DFT results

[LDA] ZnCd3Se4 in P-43m (remark: doubtful: it includes the strain energy of another functional's geometry): energy of mixing from ZnSe and CdSe in the F-43m structure = 7.959 meV/atom
[HSE06] La₂AsTe in R3̄m, #166, (112̄0) in-plane biaxial strain of -0.5%: computed band gap = 0.0 eV
[r2SCAN] (100) CuAsTe surface in Pnma, #62, slab: large: adsorption energy of H by r2SCAN = 0.76 eV
[r2SCAN] La₂PdAgZn₄ in Amm2, #38: wavelength (dip in reflectance) = 630 nm, reflectance (dip in reflectance) = 56 %
[r2SCAN] LaRhZnSi₂ in I4̄m2, #119: unscreened plasma energy of free electrons = 4.08 eV, least unscreened plasma energy over polarisations = 3.79 eV, lowest plasmon = 15.20 eV, sunlight absorbed by an opaque piece = 47 %, daylight through a 10 nm film = 27 %, width of hyperbolic range = 0.00 eV
[PBEsol+D3(BJ)] SrBaNI in P6̄m2, #187 (remark: without LO-TO splitting): highest zone-center phonon = 422 cm⁻¹
[SevenNet-l3i5 (machine-learned potential)] SrCl₂ (strontium dichloride) in P6₃/mmc, #194: formation energy = -2.3 eV per atom; vs lab value: SrCl2 (Fm-3m): formation enthalpy -828.4 kJ/mol (298 K)
[HSE06] YAlN₂ in Pmc2₁, #26: volume = 14 Å³ per atom
[r2SCAN] Sr₂Pd₄CuSb₃ in P4̄m2, #115: width of hyperbolic range = 0.00 eV, mean interband ε2 from 800 to 2500 nm = 22
[DD-r2SCANH with spin-orbit coupling] InSi₂P in P2₁, #4: excess of the least direct gap over the band gap by DD-r2SCANH = 0.12 eV
[r2SCAN] Ti₄C₃ in R3̄m, #166: absorption of a small sphere in water (400 to 700 nm) = 13 μm²/μm³, absorption of a small sphere in water (700 to 1350 nm) = 5.5 μm²/μm³
[r2SCAN] Sr2Ag4Zn3Al in P-4m2: field gradient Vzz (Sr) = 1.27 ×10²¹ V/m², field gradient's asymmetry (Sr) = 0.35, quadrupole coupling size (Sr) = 9.33 MHz, highest NQR line (Sr) = 1.54 MHz, field gradient Vzz (Al) = -1.09 ×10²¹ V/m², field gradient's asymmetry (Al) = 0.00
[r2SCAN] LaTa2Ni9 in R-3m: reflectance (450 nm) = 61 %, reflectance (550 nm) = 67 %, reflectance (633 nm) = 67 %, reflectance (650 nm) = 68 %
[PET-OMAD-S (machine-learned potential)] ZnInGaTe₄ in I4̄, #82: elastic constant C44 = 22.07 GPa, highest zone-centre vibration of the computed cell = 207.2 cm⁻¹, energy of mixing from ZnIn2Te4 and ZnGa2Te4 in the I-4 structure = 0.115 meV/atom, Poisson's ratio (Hill average) = 0.270, longitudinal speed of sound in a polycrystal = 3.249 km/s, transverse speed of sound in a polycrystal = 1.824 km/s
[r2SCAN+U] FeSnSbO6 in P42nm: mean on site force constant (Fe) = 239 N/m, mean on site force constant (Sn) = 418 N/m, mean on site force constant (Sb) = 559 N/m, mean on site force constant (O) = 240 N/m
[HSE06] Ba₄Ti₃O₁₀ in Fmm2, #42, point defect N_O, crystallographic site 8d, x/a = 0.24, y/b = 0, z/c = 0.27: transition level above valence band (+1/0) = 1.53 eV, transition level below conduction band (+1/0) = 2.32 eV, transition level above valence band (0/-1) = 1.71 eV, transition level below conduction band (0/-1) = 2.13 eV
[r2SCAN] ReNi₇ in Fm3̄m, #225 (remark: doubtful): shear modulus (Hill average) = 95.38 GPa, Young's modulus (Hill average) = 252.5 GPa, elastic constant C11 = 311.1 GPa, elastic constant C12 = 202.3 GPa, elastic constant C44 = 138.8 GPa, Poisson's ratio (Hill average) = 0.324
[r2SCAN shifted to the HSE06 gap] PbCu2TeO6 in P1: onset of direct absorption at 1 per μm = 2.82 eV, computed onset above band gap = 0.01 eV, onset of direct absorption at 10 per μm = 2.87 eV, direct absorption at 589 nm = 0.00 per μm, efficiency of an ideal solar cell 0.5 μm thick by direct absorption = 6.8 %
[r2SCAN] SrMg₂Au in Cmcm, #63: highest mode slope = 5.7 cm-1/GPa, highest mode Gruneisen parameter = 0.88, least Gruneisen parameter of modes from 50 cm-1 = 0.6, bulk modulus = 37 GPa
[r2SCAN] Ti₃VGa₂ in Cmmm, #65: formation energy = -0.4 eV per atom
[r2SCAN+rVV10] Cs₃SbBr₆ in P4₂/m, #84: energy above hull = 0.0 meV/atom, cohesive energy = 2.96 eV/atom, density = 4.40 g/cm³, formation energy with spin-orbit coupling = -1.557 eV/atom
[HSE06] cubic yttrium sesquioxide, point defect Hᵢ (remark: shallow levels aren't counted): highest stable charge = 1 e, lowest stable charge = -1 e
[PBEsol] Y₄GeO₈ in C2/m, #12: computed smallest direct gap = 3.087 eV
[r2SCAN+U] Li₂Ti₂(PO₄)₃ in Pbcn, #60: volume = 12 Å³ per atom; vs lab value: volume 11.79 Å³/atom (290 K, diffraction)